Calculated properties

- Rb₂Cu₂TiS₄ (rubidium copper titanium sulfide) (P4₂/mcm): DFT-r2SCAN molar heat capacity at constant volume at 50 K 75.6 J/(mol K), molar heat capacity at constant volume at 100 K 137.7 J/(mol K), molar heat capacity at constant volume at 200 K 189.0 J/(mol K), molar heat capacity at constant volume at 298 K 206.1 J/(mol K), molar heat capacity at constant volume at 600 K 219.6 J/(mol K), molar heat capacity at constant volume at 1000 K 222.3 J/(mol K)
- CoNiZn2 (I4/mmm): DFT-r2SCAN energy above hull (E_hull) 60 meV per atom, E_coh 3.19 eV per atom, DOS at the Fermi level 0.39 per eV per atom, bare electronic specific heat coefficient γ 3.64 mJ/(mol K²), D_calc 8.65 g cm⁻³
- co-substituted Ni₃Sb (Ag on 4/18 Ni sites, Zn on 1/6 Sb sites): DFT-r2SCAN (remark: it fails the test of stability) ΔV/V on formation from the elements -15.4 %, heat of formation 0.00598 eV/atom, energy relative to the lowest-energy decomposition products 0.13 eV/atom
- RbPrSe₂ (rubidium praseodymium selenide) (R3̄m): r2SCAN+rVV10 S_vib at 50 K 27.2 J/(mol K), S_vib at 100 K 72.8 J/(mol K), S_vib at 200 K 134.4 J/(mol K), S_vib at 298 K 172.8 J/(mol K), S_vib at 600 K 241.6 J/(mol K), S_vib at 1000 K 292.4 J/(mol K)
- YCu₂AlGe (yttrium copper aluminum germanide) (I4mm): DFT-r2SCAN energy above hull (E_hull) 74 meV per atom, E_coh 4.38 eV per atom, DOS at the Fermi level 0.30 per eV per atom, bare electronic specific heat coefficient γ 3.60 mJ/(mol K²), D_calc 6.21 g cm⁻³
- berlinite (AlPO₄) (P3₁21): r2SCAN, harmonic upper-to-lower edge frequency ratio of the lowest phonon band gap (r2SCAN, 1 if no gap) 1.02, DFT-r2SCAN zero point energy 102.5 meV per atom, r2SCAN phonon entropy Sph(298 K) 89.4 J/(mol K) [experiment: standard entropy 90.78 J/(mol K) (298.15 K, low-temperature calorimetry)]
- Hf₄ZnC₃ (hafnium zinc carbide) (P6₃/mmc): DFT-r2SCAN energy above hull (E_hull) 37 meV per atom, E_coh 7.09 eV per atom, DOS at the Fermi level 0.20 per eV per atom, bare electronic specific heat coefficient γ 3.84 mJ/(mol K²), D_calc 11.71 g cm⁻³, ΔHf (incl. SOC) -0.871 eV per atom
- Ca₂Al₃Ge (calcium aluminum germanide) (Pmm2): DFT-r2SCAN energy above hull (E_hull) 73 meV per atom, E_coh 3.53 eV per atom, DOS at the Fermi level 0.38 per eV per atom, bare electronic specific heat coefficient γ 5.40 mJ/(mol K²), D_calc 2.69 g cm⁻³